rVV10 predicts that C6H16CoN10O8 (P-1, no. 2) (+3.6% (001) biaxial strain) has a volume of 9 Å³/atom. Measurements on unstrained C6H16CoN10O8 (P-1) find a volume of 8.76 Å³/atom (193 K, diffraction). r2SCAN+U predicts that Rb2NpO2Br4 (C2/m, no. 12) has a field gradient Vzz (Rb) of -0.36 ×10²¹ V/m², a field gradient's asymmetry (Rb) of 0.74, a quadrupole coupling size (Rb) of 1.16 MHz, a highest NQR line (Rb) of 0.632 MHz, a field gradient Vzz (O) of 1.47 ×10²¹ V/m² and a field gradient's asymmetry (O) of 0.07. WC predicts that KRbNa2S2 (P4mm, no. 99) has a lowest optical phonon at the zone centre (negative if imaginary) of 76.77 cm⁻¹. r2SCAN gives chalcopyrite ZnSiP2 (I-42d) (at 600 K) a lattice thermal conductivity of 12 W/(m K), an isotopically pure lattice thermal conductivity of 12 W/(m K), a lattice thermal conductivity in 100 nm grains of 4.7 W/(m K), a lattice thermal diffusivity of 5.9 mm²/s, an isochoric heat capacity of 2.09 MJ/(m³ K) and a heat capacity weighted anharmonic linewidth percent of frequency of 1.4. r2SCAN predicts that Sr2Cu5Al5 (Cmmm, no. 65) has a calculated band gap of 0.0 eV. HSE06 predicts that Mo2TeSe3 (P3m1, no. 156) has a calculated least direct gap of 1.39 eV and a calculated band gap with spin-orbit coupling of 1.13 eV. When Mo2TeSe3 (alloy, P63/mmc) is measured, the optical gap is 1.42 eV (1 layer, photoluminescence peak). r2SCAN predicts that La6Rh3Au (P21/m) has an elastic constant (C44) of 11.6 GPa, an elastic constant (C55) of 12.3 GPa, an elastic constant (C66) of 18.8 GPa, an elastic constant (C15) of 1.2 GPa, an elastic constant (C25) of 3.7 GPa and an elastic constant (C35) of 11.9 GPa. HSE03+SOC predicts that NaBiTi2O6 (R3) has a lowest optical phonon at the zone centre (negative if imaginary) of 68.96 cm⁻¹. r2SCAN with HSE06 band edges predicts that a Ca vacancy in Ba2CaC6O6N6 (R-3, no. 148) (atomic chemical potentials pinned by the products of host decomposition) (remark: further charges may be stable) has a formation energy with Fermi level at valence band top (charge -1) of 7.70 eV and a formation energy with Fermi level at valence band top (charge -2) of 9.46 eV. r2SCAN gives MgCdGe2P4 (I-4, no. 82) a bulk modulus of 73 GPa. r2SCAN predicts that CsH2I (Pmmn, no. 59) has a lattice constant a of 5.501 Å, a lattice constant b of 5.695 Å, a lattice constant c of 8.097 Å, a density of 3.428 g/cm³ and a mean distance to the nearest neighbour of 1.979 Å. r2SCAN predicts that Ca2Cu2ZrS5 (C2/m) (at 300 K) has a median speed (heat carriers along the best direction) of 2.1 km/s and a median lifetime (heat carriers along the best direction) of 2.6 ps. r2SCAN+rVV10 with HSE06 band edges gives the orthorhombic VB(111)/fluorite CaF2(111) contact (remark: this method failed a lab check: a barrier's change between two metals on one substrate) an electron barrier of 3.13 eV and a hole barrier of 6.37 eV. PBEsol gives a (001)-oriented surface of HfCoAl2 (Cmcm, no. 63) (16.5 Å thin film) a density of states within about 0.2 eV of the Fermi level of 0.452 states/eV per atom. r2SCAN with HSE06 band edges predicts that a B vacancy in Bi3(TeO6)(BO3) (P63, no. 173) has a zero phonon line (electron capture at charge -1) of 2.22 eV and a classical barrier to nonradiative capture (electron capture at charge -1) of 0.02 eV. r2SCAN+rVV10 gives Tb6HgSe4 (Cmcm, no. 63) a density of 8.73 g/cm³, an energy above competing phases of -5 meV/atom and a states at Fermi level of 0.57 per eV per atom. r2SCAN+rVV10 predicts that Ta2SeS3 (P-6m2, no. 187) has a formation energy of -1.1 eV/atom. r2SCAN+rVV10 gives BaSrGeSe4 (P21/m, no. 11) an elastic constant (C46) of -3.0 GPa. PET-OMat-S (machine-learned potential) predicts that ScFeB2O6 (R-3, no. 148) (remark: not the ground state) has a lowest optical phonon at the zone centre (negative if imaginary) of 206.2 cm⁻¹. r2SCAN gives La2Pt4InSi3 (P-4m2, no. 115) a reflectance at 589 nm of 46.50 %, a refractive index at 589 nm of 2.336, an extinction coefficient at 589 nm of 2.517, a refractive index at 193 nm of 1.886 and an extinction coefficient at 193 nm of 2.016. HSE06 gives Zn substituting for In (site 2 of 3) in In5GaN6 (P2) (1 in 10) (remark: doubtful: it includes the strain energy of another functional's geometry) a substitution energy of 1.9 eV. r2SCAN gives BaCaSn (Pnma, no. 62) a calculated band gap of 0.5 eV. r2SCAN+rVV10 predicts that orthorhombic LaYO3(001) covered by orthorhombic VB(010) has a shortest distance across of 1.84 Å. PET-OMat-S (machine-learned potential) gives Pd2AuAgSn4 (P-3m1, no. 164) (+1.5% strain applied along the [0001] axis) a volume of 22 Å³/atom. r2SCAN with spin–orbit coupling predicts that hole transport in Bi2Ge2Te5 (R3m, no. 160) (remark: The undoped crystal's own electrons and holes change the coefficient by 10 μV/K or more up to 10¹⁹ per cm³ at 300 K, up to 10²⁰ at 600 K and up to 10²⁰ at 900 K, and the second set's often at heavier doping and lower temperature too. Those values, of which some even have their sign reversed, hang on the overlap, and on giving electrons and holes the same relaxation time. r2SCAN can close a real gap. HSE06 gives these bands no gap) has a Seebeck coefficient at 600 K (doping 1e+19 per cm³) of 2 μV/K, a Seebeck coefficient at 600 K (doping 1e+20 per cm³) of 35 μV/K and a Seebeck coefficient at 600 K (doping 1e+21 per cm³) of 30 μV/K. r2SCAN predicts that K2PaF6 (P-62m, no. 189) has a sizes of spin moments (with spin-orbit coupling, Pa) of 0.74 μB. HSE06 gives SnGe2C (R3m) (at 4 GPa) a density of states within about 0.2 eV of the Fermi level of 0.017 states/eV per atom. HSE06 gives LiNbCoAl (F-43m) (-1.6% uniaxial strain along [110]) a volume of 13 Å³/atom. r2SCAN gives ZnAl3O5 (R-3m, no. 166) a formation energy of -2.9 eV/atom. r2SCAN gives NaAm(CO3)2 (Pmc21, no. 26) a volume of 12 Å³/atom. r2SCAN+U predicts that Mg2CrV3O8 (R-3) (at 600 K) has a frequency below which heat is carried in 100 nm grains (50%) of 114 cm-1 and a frequency below which heat is carried in 100 nm grains (90%) of 290 cm-1. r2SCAN with HSE06 band edges predicts that a Li substitutional on Mg in olivine Mg2GeO4 (4a site (0, 0, 0), most favorable growth conditions for the defect) (remark: further charges may be stable) has a formation energy with Fermi level at valence band top (charge 0) of 1.65 eV and a formation energy with Fermi level at valence band top (charge -1) of 3.43 eV.